Simulation summary

r2SCAN run on spinel Mg2SiO4, -3.6% biaxial strain in the (001) plane, other dimensions held finished: frequency of the lowest Γ-point optical mode (negative values denote imaginary frequencies) = 218.7 cm⁻¹, average high-frequency dielectric constant = 2.875, zero-frequency electronic refractive index (directional average) = 1.696, birefringence Δn (n_e − n_o) = 0.014; vs experimental value: unstrained Mg2SiO4 (forsterite): refractive index 1.67 (at 589 nm, single value for birefringent crystal); unstrained Mg2SiO4 (forsterite, Pnma): size of the birefringence 0.035 (at 589 nm, gamma minus alpha)
r2SCAN run on Na3WO4F (Pnma, no. 62) finished: n-type DOS effective mass = 0.64 m₀, electron effective density of states (Nc) at 300 K = 1.3e+19 per cm³, energy offset of the second conduction band from the first = 0.53 eV, hole effective mass m_h* = 5.3 m₀, hole density-of-states effective mass = 9.0 m₀, effective density of states at the valence band edge at 300 K = 6.7e+20 per cm³
r2SCAN run on SrLu2O4 (Pnma, no. 62) finished: elastic constant C11 = 206 GPa, elastic constant C12 = 73.3 GPa, elastic constant C13 = 75.1 GPa, elastic constant C22 = 301 GPa, elastic constant C23 = 90.8 GPa, elastic constant C33 = 252 GPa
HSE06 run on MgTa2O6 (Pbcn, no. 60) finished: calculated E_g^dir = 5.94 eV, calculated band-gap energy (incl. SOC) = 5.82 eV, D_calc = 7.83 g cm⁻³, energy relative to the most stable decomposition products = -39 meV per atom; vs experimental value: MgTa2O6 (P42/mnm): band gap 4.28 eV (absorption edge in optical transmission)
r2SCAN run on CaAu2 (Imma, no. 74) finished: shear modulus = 16.0 GPa, elastic modulus (E) = 44.9 GPa, Poisson's ratio (μ) = 0.40, D_calc = 10.7 g cm⁻³, bulk modulus under hydrostatic loading = 71.9 GPa, universal elastic anisotropy (A_U) = 2.4
r2SCAN+D3(BJ) run on C6F4I2 (P21/c), +2% biaxial strain in the (001) plane finished: electron band mass = 0.78 m₀
r2SCAN run on LaYAgAl (P4mm) finished: a = 3.625 Å, lattice parameter c = 7.787 Å, D_calc = 5.885 g cm⁻³, mean NN distance = 3.134 Å
r2SCAN run on Ba2NiH6 (Cmce, no. 64) finished: Ni quadrupolar coupling constant C_Q (absolute value) = 7.30 MHz, highest pure quadrupole resonance frequency of nickel = 3.80 MHz